DFT results

YIn (space group Cmcm) / DFT-r2SCAN / largest local moment: 0.08 μB / spontaneous magnetization: 0.04 T / absolute DOS spin polarization at E$_F$: 34 % / E(lowest non-FM order) − E(FM): 4 meV per magnetic atom
SnLi$_4$S$_4$ (space group I222), (001) surface / r²SCAN+rVV10 / surface semilocal ionization energy: 4.65 eV / semilocal electron affinity χ = E$_{vac}$ − E$_C$: 2.68 eV
Mg$_3$TeF$_4$ (space group P$\bar{4}$m2) / DFT-HSE06 / theoretical smallest direct gap: 2.72 eV / theoretical band gap including spin-orbit coupling: 2.38 eV
Co$_3$K$_4$F$_{12}$ (space group C2/m) / r²SCAN+U / mean atomic volume: 13.6 Å^3/atom
Cs4RbF5 (space group I4/m) / DFT-r2SCAN / theoretical energy gap: 6.13 eV
Sb4SeSTe4 (space group Pm), sheet, 1 layer / PBE+D3(BJ) / cleavage energy: 0.41 J m⁻²
InB$_3$N$_4$ (space group P$\bar{4}$3m) / DFT-HSE06 / theoretical minimum vertical band gap: 4.663 eV
Tc$_2$Os$_2$Ca$_3$O$_{12}$ (space group P1) / DFT-r2SCAN / theoretical smallest direct gap: 0.75 eV
W2Si3 (space group I4/mmm) / DFT-r2SCAN / mean atomic volume: 13.7 Å^3/atom
BiAgCs$_2$Cl$_6$ double perovskite / DFT-r2SCAN / conduction-band density of states effective mass: 0.98 m_0 / effective electron mass m$_n$* in the direction of lowest mass: 0.39 m_0 / effective electron mass m$_n$* in the direction of largest mass: 0.39 m_0 / energy separation to the next conduction band at the CBM: 1.95 eV / density of states effective mass of holes m$_{dh}$: 1.25 m_0 / hole effective mass in the lightest direction: 0.49 m_0
Hg$_6$Sm$_7$Si$_2$ (space group I4/mmm) / the Hubbard-I limit (on PBEsol, with multiplets scaled to measurement) / 4f electron-addition energy relative to the Fermi level: 0.67 eV / valency of the lanthanide ion within Hubbard-I: 3
Ba2LaOsO6 (space group R-3) / PBE0 / ΔH$_f$: -2.52 eV atom⁻¹
Cr$_2$AgLiO$_4$ (space group P$\bar{3}$m1) / DFT-r2SCAN / largest local moment: 2.37 μB / spontaneous magnetization: 0.00 T / E(lowest non-FM order) − E(FM): -36 meV per magnetic atom
CaBaSiSeS$_3$ (space group Pnma) / an estimate of Eu²⁺'s light (r²SCAN+U ΔSCF and a learned potential's force constants, scaled to measurement) / estimated photon energy of the 5d–4f luminescence of divalent europium: 2.47 eV
B$_3$DyO$_6$ (space group P1, #1) / a learned potential, quasi-harmonic to first order, on a structure that the potential relaxed and DFT didn't / direction-averaged linear CTE at 300 K (MLIP): 3.5 ×10⁻⁶ K⁻¹ / average linear CTE (300–1000 K, MLIP): 5.1 ×10⁻⁶ K⁻¹ / average Grüneisen parameter at 300 K from a machine-learning potential: 0.27 / α$_V$ K$_T$ (300 K, ML potential): 0.55 MPa/K
Mo$_3$Nb$_2$Si$_2$N$_8$ (space group P$\bar{6}$m2), (0001) surface / DFT-r2SCAN / surface energy: 0.01 J m⁻²
Sn$_2$GaNb$_5$ (space group I4/mcm) / DFT-r2SCAN / solar absorptance of a flat surface: 43 % / localized surface plasmon resonance quality factor −ε$_1$/ε$_2$ at 633 nm: 0.00 / optical reflectance for 633 nm light: 54 % / reflectivity difference ΔR between polarisations at λ = 633 nm: 2 points / second-largest principal plasma energy ħω_p as a fraction of the largest: 0.66
Y2Co11Ni6 (space group R-3m) / DFT-r2SCAN / largest local moment: 1.93 μB / spontaneous magnetization: 1.06 T / absolute DOS spin polarization at E$_F$: 54 % / E(lowest non-FM order) − E(FM): 91 meV per magnetic atom
RbSbF$_4$ (space group P2$_1$/m) / DFT-r2SCAN / calculated density: 4.36 g/cm^3 / E$_{hull}$ (compound itself excluded from the hull): -7 meV per atom / cohesive energy: 3.87 eV atom⁻¹
W3Nb (space group Pm-3m) / DFT-r2SCAN (remark: doubtful: the cell is unstable against strain in DFT) / C$_{11}$: -122.0 GPa / C$_{12}$: 452.0 GPa / C$_{44}$: -258.5 GPa
NaBi(CO3)2 (space group R-3) / DFT-r2SCAN / clamped-ion permittivity ε$_∞$ computed with the r2SCAN functional: 3.32
K2ReI6 (space group Fm-3m) / SevenNet-0 (machine-learned potential) / mean atomic volume: 41.4 Å^3/atom [measured: K2ReI6 (Pc): volume = 38.75 Å³/atom (295 K, diffraction)]
KBF$_2$O$_2$H$_2$ (space group Cc) / r²SCAN+rVV10 / net magnetization: 0.00 μ_B/atom
Bi$_2$Te$_3$, two-dimensional structure, untwisted bilayer, Te over a subsurface Te site of the other layer / PBE+D3(BJ) / theoretical energy gap: 0.55 eV